Calculated properties

* Pt (space group Fm-3m): GFN1-xTB (tight binding) volume 17.3 Å3/atom; vs measured: volume = 15.08 Å³/atom (diffraction)
* AuCu3-type Pd$_3$Sc: PBE volume 16.1 Å3/atom; vs measured: volume = 15.50 Å³/atom (diffraction)
* titanium diselenide (space group I4$_1$/amd): PBEsol volume 21.3 Å3/atom; vs measured: TiSe2 (P-3m1): volume = 21.60 Å³/atom (diffraction)
* Nb$_2$Ti (space group Cmcm): r2SCAN volume 17.7 Å3/atom
* BiO$_6$RbTi$_2$ (space group Imm2): LDA volume 12.2 Å3/atom
* hexagonal magnesium diboride, uniaxial strain ∥ [0001]: +0.8%: vdW-DF-cx volume 9.8 Å3/atom; vs measured: unstrained MgB2 (P6/mmm): volume = 9.68 Å³/atom (diffraction)
* Al$_3$BN$_4$ (space group Pm): PBE volume 9.4 Å3/atom
* zinc-blende boron phosphide (space group F$\bar{4}$3m), uniaxial strain ∥ [001]: +0.8%: GFN1-xTB (tight binding) volume 12.0 Å3/atom; vs measured: unstrained BP (F-43m): volume = 11.77 Å³/atom (diffraction)
* CrLi$_2$N$_4$Si (space group I$\bar{4}$): r2SCAN volume 10.4 Å3/atom
* BeLiN (space group Pnma): r²SCAN+rVV10 volume 6.9 Å3/atom; vs measured: BeLiN (P21/c): volume = 8.58 Å³/atom (diffraction)
* gallium monochloride (space group Fm$\bar{3}$m): r²SCAN+U+rVV10 volume 26.7 Å3/atom
* MgPd$_2$Sn$_2$ (space group P$\bar{4}$m2): PBEsol volume 23.2 Å3/atom
* Ba$_3$FN$_4$Re (space group I4/mcm): r2SCAN volume 18.2 Å3/atom
* ordered Ge$_{0.25}$Si$_{0.75}$ (space group P3m1): SCAN volume 20.7 Å3/atom
* ordered Cs$_{0.5}$Na$_{0.5}$CrS$_2$ (space group Imma): PBE volume 20.9 Å3/atom
* Bi2TeSe2 (space group P3m1): r²SCAN+rVV10 volume 31.6 Å3/atom; vs measured: Bi2TeSe2 (R-3m): volume = 29.43 Å³/atom (diffraction)
* NNbTa (space group P4/nmm): PET-OMAD-S (machine-learned potential) volume 12.9 Å3/atom
* wurtzite ZnTe (space group P63mc), -1.2% biaxial strain in the (0001) plane: AM05 volume 27.8 Å3/atom; vs measured: unstrained ZnTe (P63mc): volume = 27.59 Å³/atom (diffraction)
* PbWO4 (space group I41/amd): r2SCAN volume 17.3 Å3/atom; vs measured: PbWO4 (I41/a): volume = 15.04 Å³/atom (290 K, diffraction)
* O$_{13}$V$_4$W (space group Pmm2): PBEsol volume 12.7 Å3/atom
* 6H-silicon carbide, uniaxial strain ∥ [0001]: -0.8%: GFN1-xTB (tight binding) volume 11.2 Å3/atom; vs measured: unstrained SiC (6-layer polytype, P63mc): volume = 10.36 Å³/atom (diffraction)
* zinc-blende beryllium telluride, under biaxial strain of +2.25% in the (001) plane: PBEsol volume 22.7 Å3/atom
* Fe$_2$Ir$_2$LiP$_{12}$ (space group C2/m): r2SCAN volume 14.5 Å3/atom
* Au$_2$RhSc$_3$ (space group P$\bar{3}$m1): PET-OMAD-S (machine-learned potential) volume 18.0 Å3/atom
* BiMgPt (space group F$\bar{4}$3m): PBE volume 23.2 Å3/atom
* sodium zinc antimonide (space group P6$_3$/mmc): HSEsol volume 25.4 Å3/atom; vs measured: NaZnSb (P4/nmm): volume = 24.61 Å³/atom (diffraction)
* LiBaF3 (space group Pm-3m), at 2 GPa: PET-OMat-S (machine-learned potential) volume 12.9 Å3/atom
* AsB$_2$Ga$_2$N$_3$ (space group Pmm2): PBE volume 12.5 Å3/atom
* CoN2O2F4 (space group P-1): r²SCAN+U+rVV10 volume 12.0 Å3/atom
* ThSnPo (space group I4/mmm): r²SCAN+rVV10 volume 30.8 Å3/atom
* Al$_3$Hf$_5$Ni$_5$Sb$_2$ (space group C2): r2SCAN volume 17.8 Å3/atom
* SbTeY (space group P4/nmm): PBE volume 28.4 Å3/atom